At the HSE12s level, the strontium zinc gallium silicide SrZn$_{2}$GaSi in I4mm (+2.4% strain applied along the [100] axis) shows a D(E) averaged from about 0.2 eV below to about 0.2 eV above E$_{F}$ of 0.213 states/eV per atom, an E$_{strained}$ − E$_{unstrained}$ of 3.957 meV atom⁻¹ and an axial stress under uniaxial loading (tensile positive) of 2.546 GPa.

At the r2SCAN level, the yttrium indium oxide Y$_{5}$In$_{2}$O$_{2}$ in Imma shows a shear modulus of 35 GPa and a tensile modulus of 91 GPa.

According to r2SCAN+rVV10, CaLa2InN in P4/mmm has an ε$_{2}$^inter(0.5 eV) of 28, an ε$_{2}$^inter(0.75 eV) of 18, an ε$_{2}$^inter(1 eV) of 15, an ε$_{2}$^inter(1.25 eV) of 15, an ε$_{2}$^inter(1.5 eV) of 17 and an ε$_{2}$^inter(2 eV) of 17.

At the r2SCAN+U level, the rubidium gallium vanadium fluoride Rb$_{2}$GaVF$_{6}$ in R$\bar{3}$m shows a magnetisation μ$_{0M}$ of 0.14 T.

At the r2SCAN level, the silver gold aluminum fluoride Ag$_{2}$AuAlF$_{6}$ in C2/m shows a mean onsite force constant of the silver atoms of 77 N/m, a mean onsite force constant of the gold atoms of 204 N/m, a mean onsite force constant of the aluminum atoms of 362 N/m and a mean onsite force constant of the fluorine atoms of 133 N/m.

At the r2SCAN level, Ba2SrBi6Ta6O27 in Immm shows an atomic volume of 13.6 Å³ per atom.

At the r2SCAN+SOC level, CoNi intermetallic in Pnma shows a spin contribution to the magnetization of 1.41 T. As measured, Co0.5Ni0.5 (alloy, Fm-3m) has a saturation moment per atom of 1.14 μB.

According to HSE06, Rh vacancy in BaRh2Si9 in C2/c (site 4e at 0 0.57 0.25) (remark: further charges may be stable) has an ε(-1/0) − E$_{v}$ of 0.25 eV and an E$_{c}$ − ε(-1/0) of 0.09 eV.

According to r2SCAN, LaYO$_{2}$Se in P2$_{1}$/m (at T = 300 K) has a κ$_{ph}$ of 5.7 W m-1 K-1, a monoisotopic lattice thermal conductivity of 5.8 W m-1 K-1, a κ$_{lat}$ (grain size 100 nm) of 4.1 W m-1 K-1, a thermal diffusivity due to phonons of 3.2 mm²/s, an isochoric volumetric heat capacity of 1.77 MJ/(m³ K) and a heat-capacity-weighted anharmonic phonon linewidth as a percentage of frequency of 1.7.

According to MACE-MPA-0 (machine-learned potential), BaGa$_{2}$B$_{2}$O$_{7}$ in Cmcm (biaxially strained by -3% in the (001) plane) has an atomic volume of 12.5 Å³ per atom. In experiments on unstrained BaGa2B2O7 (Cmcm), the volume is 12.36 Å³/atom (diffraction).

At the r2SCAN level, Zn2WO4 in Imm2 shows a net magnetization of 0.00 μB per atom.

According to r2SCAN+rVV10 with HSE06 band edges, InP(111)B (F$\bar{4}$3m) covered by Li$_{2}$S(111) (Fm$\bar{3}$m), coincidence cell 2 has a valence-band offset (Li$_{2}$S minus InP) of -1.20 eV and a conduction-band offset (Li$_{2}$S minus InP) of 1.74 eV.

At the r2SCAN level, the (110) face of silver cadmium aluminum sulfide AgCd$_{2}$AlS$_{4}$ in I$\bar{4}$2m (outermost layer AgAlS$_{2}$, subsurface S and, on the other side, outermost layer S, subsurface 2 Cd) shows an average surface energy of 0.52 J/m² and an isotropic part of the mean tensile surface stress of 0.3 N/m.

At the r2SCAN level, TaNbCo2Si2 in P-4m2 (-1.5% biaxial strain in the (001) plane) shows a frequency of the lowest Γ-point optical mode (negative values denote imaginary frequencies) of 150.7 1/cm, a ⟨ε$_{∞}$⟩ of 19.11 and a directionally averaged long-wavelength refractive index of 4.372.

According to r2SCAN, B2 zirconium cobalt in Pm$\bar{3}$m has a lightness (L*) of 73, a CIE 1976 a* coordinate of 1, a CIELAB b* of -5 and a C*$_{ab}$ of 5.

According to r2SCAN+rVV10, USb2S6 in C2/m has an electron effective mass m$_{e}$* along the b direction of 1.2 m_0 and an electron effective mass in a direction tilted 3 degrees from the c axis of 9.7 m_0.